Calculated properties

| crystal | symmetry | method | r2SCAN volume at room temperature including vibrational effects [Å³/atom] | measured |
|---|---|---|---|---|
| tetragonal AlNi₆W | P4/mmm | r²SCAN, at 300 K with vibrations | 11.47 | - |
| cubic Co₂SiTi | Fm-3m | r²SCAN, at 300 K with vibrations | 11.77 | - |
| AlB2-type CrB2 | P6/mmm | r²SCAN, at 300 K with vibrations | 7.93 | volume 7.82 Å³/atom (diffraction) |